[r²SCAN + spin-orbit coupling] NH6AsO4 (I-42d), electrons: highest power factor normalised by the relaxation time at room temperature = 3.0 ×10¹⁰ W/(m K² s), highest power factor normalised by the relaxation time at 600 K = 8.3 ×10¹⁰ W/(m K² s), highest power factor normalised by the relaxation time at 900 K = 15 ×10¹⁰ W/(m K² s)
[r²SCAN+rVV10 shifted to the HSE06 gap] Li2AgBr2Cl (Cmc21): n∞ = 1.74, ion-clamped dielectric constant = 3.02, index of refraction at 589 nm = 1.77, optical anisotropy Δn in the long-wavelength limit = 0.007, 589 nm birefringence = 0.008, Abbe value = 36
[rMS-RPBEl] TiMo₃S₆Te₂ (P3m1), on the lattice of ZrMo3S6Te2: N(E) within ~0.4 eV of EF = 0.229 states/eV per atom
[r²SCAN with HSE06 band edges] Ga₄TiO₈ (C2/m), H in an interstitial position, in the growth that favours it most (remark: further charges may be stable): defect formation energy ΔHD,q (q = +1, EF = EV) = -2.55 eV, defect formation energy ΔHD,q (q = 0, EF = EV) = 0.95 eV, defect formation energy ΔHD,q (q = -1, EF = EV) = 5.41 eV
[r²SCAN+rVV10] Sr2Cu (Pnma): average QTAIM atomic volume of Sr = 37.5 Å3, average QTAIM atomic volume of Cu = 38.5 Å3
[r²SCAN] KV₃O₈ (P2₁/m): effective mass of electrons along the crystallographic b axis = 1.9 m₀, electron mass parallel to the a-axis = 2.5 m₀
[r²SCAN] Fe4Pt3Ni2 (C2/m): N(E) within ~0.4 eV of EF = 0.610 states/eV per atom, near-EF spin polarization = -54.22 %, maximum local spin moment = 3.130 μB
[r²SCAN + spin-orbit coupling] CrNiP (Pnma): Ni orbital moment for magnetization along the b axis = 0.003 μB, orbital moment of Ni for a-axis magnetisation = 0.002 μB
[r²SCAN] Sc₄IrAl₃ (Pmmm): elastic tensor component C44 = 31.7 GPa, elastic tensor component C55 = 97.6 GPa, elastic tensor component C66 = 95.6 GPa
[r²SCAN] Au₃Ag₄Ni₂In₃ (P3m1): volume per atom = 17.6 Å³ per atom
[r²SCAN+rVV10] BaSb₂ (P2₁/m), (100) facet, outermost layer Ba, subsurface Sb: surface energy σ = 0.64 J/m2
[vdW-DF2] Y₅Sn₃ (P6₃/mcm): a = 9.117 angstrom, c = 6.721 angstrom [observed: a = 8.902, c = 6.536 Å (precipitate in Ti alloy)]
[r²SCAN] Sc₂ZrNiCu₂Ga₃ (Amm2): volume per atom = 15.9 Å³ per atom
[HSE06] PdPtCl₆ (R-3): calculated band gap Eg = 0.00 eV
[r²SCAN] MnTi2S4 (C2/m): volume magnetization μ0M = 0.28 T, electron spin polarisation at εF = -81 %
[r²SCAN+rVV10] SnSe (I4/m): volume per atom = 32.5 Å³ per atom [observed: SnSe (Fm-3m): volume 27.27 Å³/atom (diffraction)]